DFT results

r²SCAN gives Mg5NiPd4 [P4/mmm] (remark: metallic, and in good metals electrons carry most of the heat) a Pugh's ratio B/G of 2.49, a longitudinal speed of sound of 4.91 km s⁻¹, a transverse acoustic velocity of 2.51 km s⁻¹, a mean sound speed of 2.81 km s⁻¹, a Debye temperature (Θ_D) of 338 K and a κ_L,min of 0.90 W/m-K.

rSCAN predicts that SrTiO3 [R-3] (+3% biaxial strain in the (10-10) plane, other dimensions held) has a calculated E_g^dir of 4.012 eV. Experiment gives unstrained SrTiO3 (perovskite, Pm-3m) a smallest direct gap of 3.75 eV (ellipsometry).

r²SCAN predicts that WNiCoCu [F-43m] (remark: doubtful) has a ΔE_f of 0.14 eV atom⁻¹.

r²SCAN gives EuVO4 [I4_1/amd] a ΔE_f of -2.98 eV atom⁻¹.

r2SCAN with HSE06 band edges gives NbGe2 in contact with H-terminated diamond(110) (remark: this method failed its lab check) an E_c − E_F at the interface of 4.85 eV and an E_F − E_v at the interface of 0.44 eV.

r²SCAN predicts that TaCoSi [F-43m] has a calculated E_g^dir of 1.876 eV.

r²SCAN gives WRuAl [Cmcm] an electric field gradient (EFG) V_zz at tungsten nuclei of 11.4 ×10²¹ V/m², an EFG asymmetry parameter η at the W site of 0.47, an electric field gradient (EFG) V_zz at ruthenium nuclei of 3.86 ×10²¹ V/m², an EFG asymmetry parameter η at the Ru site of 0.55, a modulus of the ruthenium nuclear quadrupole coupling e²Qq/h of 43.0 MHz and a Ru NQR frequency ν_NQR (highest line) of 12.2 MHz.

r²SCAN gives Te2O5(102) surface [P2_1] (top layer O (out of TeO), then Te (out of TeO), O (out of 3 O), O (out of TeO), Te (out of TeO), 2 O (out of 3 O), O (out of TeO), Te (out of TeO) and 3 O) a shift of the outer O atoms toward the vacuum, relative to the slab midplane of -0.09 angstrom.

HSE06 + spin-orbit coupling predicts that an AlGaSb (87.5% Al)/In0.875Al0.125As0.875Sb0.125 heterostructure, (001) orientation, at the in-plane lattice constant of Al0.875Ga0.125Sb has a barrier height for electrons going from Al0.875Ga0.125Sb to In0.875Al0.125As0.875Sb0.125 of -1.29 eV, a barrier height for holes going from Al0.875Ga0.125Sb to In0.875Al0.125As0.875Sb0.125 of 0.102 eV, a calculated band gap E_g of Al0.875Ga0.125Sb of 1.47 eV and a calculated band gap E_g of In0.875Al0.125As0.875Sb0.125 of 0.281 eV.

r²SCAN predicts that GdZnTl(10-10) surface [P6_3/mmc] (top layer ZnTl, then 2 Gd) has a m_loc of the uppermost Gd sites of 7.34 μB.

r2SCAN+rVV10 gives LiAsSe2(10-14) surface [R-3m] a surface ionization potential of 4.82 eV.

r²SCAN predicts that Ca2MgRhO6 [P2_1/c] has a mean atomic volume of 11.4 Å3/atom.

HSE06 + spin-orbit coupling predicts that electrons in BaSrMgAs2 [Cmc21] has a highest power factor normalised by the relaxation time at 300 K of 3.9 ×10¹⁰ W/(m K² s), a highest power factor normalised by the relaxation time at 600 K of 14 ×10¹⁰ W/(m K² s) and a highest power factor normalised by the relaxation time at 900 K of 27 ×10¹⁰ W/(m K² s).

MS-PBEl gives Ba2Sc2AsP [Imma] a DOS near E_F (about ±0.4 eV) of 0.898 states/eV per atom.

r2SCAN+rVV10 predicts that lecontite (NH4NaSO4·2H2O) has an electron band mass of 0.55 m_e.

r²SCAN predicts that Cu2BeSnSe4 [I-4] has a mean on-site force constant Φ_ii of Cu of 61 N/m, a mean on-site force constant Φ_ii of Be of 104 N/m, a mean on-site force constant Φ_ii of Sn of 179 N/m and a mean on-site force constant Φ_ii of Se of 138 N/m.